{"formula": "Zr5Pb3", "sg": "P63/mcm", "xc": "r²SCAN", "energy above hull [meV/atom]": 0.0, "cohesive energy [eV/atom]": 4.99, "states at Fermi level [per eV per atom]": 0.55, "unenhanced Sommerfeld coefficient [mJ/(mol K²)]": 10.40, "density [g/cm³]": 9.47, "formation energy with spin-orbit coupling [eV/atom]": -0.390, "observed": "formation enthalpy -404 kJ/mol (by direct synthesis calorimetry)"}
{"formula": "ScPd2In2", "sg": "P-3m1", "case": "(0001) surface, 5.5 Å film", "xc": "PBEsol+DMFT", "electronic heat capacity coefficient γ [mJ/(mol K²)]": 5.690}
{"formula": "triclinic Zr2VSe3S3", "sg": "P1", "xc": "PBEsol+DMFT", "electronic heat capacity coefficient γ [mJ/(mol K²)]": 41.724}
{"formula": "tetragonal HgAcLa2", "sg": "P4/mmm", "xc": "r²SCAN", "energy above hull [meV/atom]": 36, "cohesive energy [eV/atom]": 3.26, "states at Fermi level [per eV per atom]": 1.19, "unenhanced Sommerfeld coefficient [mJ/(mol K²)]": 11.16, "density [g/cm³]": 8.45, "formation energy with spin-orbit coupling [eV/atom]": -0.318}
{"formula": "monoclinic Au4AgSc", "sg": "C2/m", "xc": "r²SCAN", "energy above hull [meV/atom]": 71, "cohesive energy [eV/atom]": 3.85, "states at Fermi level [per eV per atom]": 0.40, "unenhanced Sommerfeld coefficient [mJ/(mol K²)]": 5.70, "density [g/cm³]": 14.41, "formation energy with spin-orbit coupling [eV/atom]": -0.423}
{"formula": "tetragonal Pd5La2Si2", "sg": "P4/mmm", "xc": "r²SCAN", "energy above hull [meV/atom]": 24, "cohesive energy [eV/atom]": 5.10, "states at Fermi level [per eV per atom]": 0.45, "unenhanced Sommerfeld coefficient [mJ/(mol K²)]": 9.54, "density [g/cm³]": 8.64}
{"formula": "BaPdGe", "sg": "P213", "xc": "r²SCAN", "energy above hull [meV/atom]": 0.0, "cohesive energy [eV/atom]": 4.16, "states at Fermi level [per eV per atom]": 0.22, "unenhanced Sommerfeld coefficient [mJ/(mol K²)]": 1.59, "density [g/cm³]": 6.66}
{"formula": "melt-quenched amorphous hafnium lutetium oxynitride (Lu/(Hf+Lu) = 0.3, N/(N+O) = 0.5)", "xc": "r2SCAN+rVV10", "remark": "a learned potential made the glass", "vibrational entropy at 300 K [k_B per atom]": 2.67, "zero-point energy [meV/atom]": 64.1}